DFT results

SnZrLa [No. 139] / r²SCAN / volume: 29 Å^3/atom
Ti2WMoCo8 [P3m1], at 3 GPa / EAM (force field) / volume: 13 Å^3/atom
PtY2Si3 [No. 44] / r²SCAN / volume: 19 Å^3/atom
CoPaC2 [No. 129] / r²SCAN / volume: 11 Å^3/atom
RbLiHgF6 [P312] / r2SCAN+SOC / volume: 17 Å^3/atom
IrTh3Te2 [No. 12] / r2SCAN+rVV10 / volume: 31 Å^3/atom
β-molybdenum digermanide, [001] axis strained uniaxially by -0.8% / r²SCAN / volume: 15 Å^3/atom [experimental value: unstrained MoGe2 (Pnma): volume 15.65 Å³/atom (diffraction)]
GaCs3Sb2 [No. 71] / r²SCAN / volume: 50 Å^3/atom
SiAsSe3 [No. 148] / r2SCAN+rVV10 / volume: 26 Å^3/atom
LaTl2P2S7 [No. 12] / r2SCAN+rVV10 / volume: 25 Å^3/atom
C16H26NiO2S4 [No. 2] / r2SCAN+rVV10 / volume: 10 Å^3/atom
zirconium disilicide (ZrSi2) [No. 63] / r²SCAN / volume: 17 Å^3/atom [experimental value: volume 16.71 Å³/atom (diffraction)]
Ge2SbO6 [P42/mnm] / r²SCAN / volume: 11 Å^3/atom
Zn2Mg3S2Te3 [No. 44] / BEEF-vdW / volume: 28 Å^3/atom
NpCr2Na3Se6 [No. 12] / r²SCAN / volume: 23 Å^3/atom
HfDy2Li2S6 [No. 12] / r²SCAN / volume: 22 Å^3/atom
MgSrBaSbP [No. 36] / r2SCAN+rVV10 / volume: 32 Å^3/atom
Ac2MgMnS6 [P21/c] / r²SCAN / volume: 22 Å^3/atom
Ag3MnS4 [No. 121] / GGA-PBEsol / volume: 21 Å^3/atom
MgGa(CN2)2(OH) [No. 9] / r2SCANh / volume: 10 Å^3/atom
Al5Ga2P7 [No. 160], [11-20] axis strained uniaxially by -2% / GGA-PBEsol / volume: 20 Å^3/atom
SnMgPb2Te4 [No. 160], (11-20) biaxial strain, ε = +2% / r²SCAN / volume: 33 Å^3/atom
RbSbClF3 [P-1] / r²SCAN / volume: 22 Å^3/atom
SnMgK2Te4 [No. 121] / r2SCAN+rVV10 / volume: 34 Å^3/atom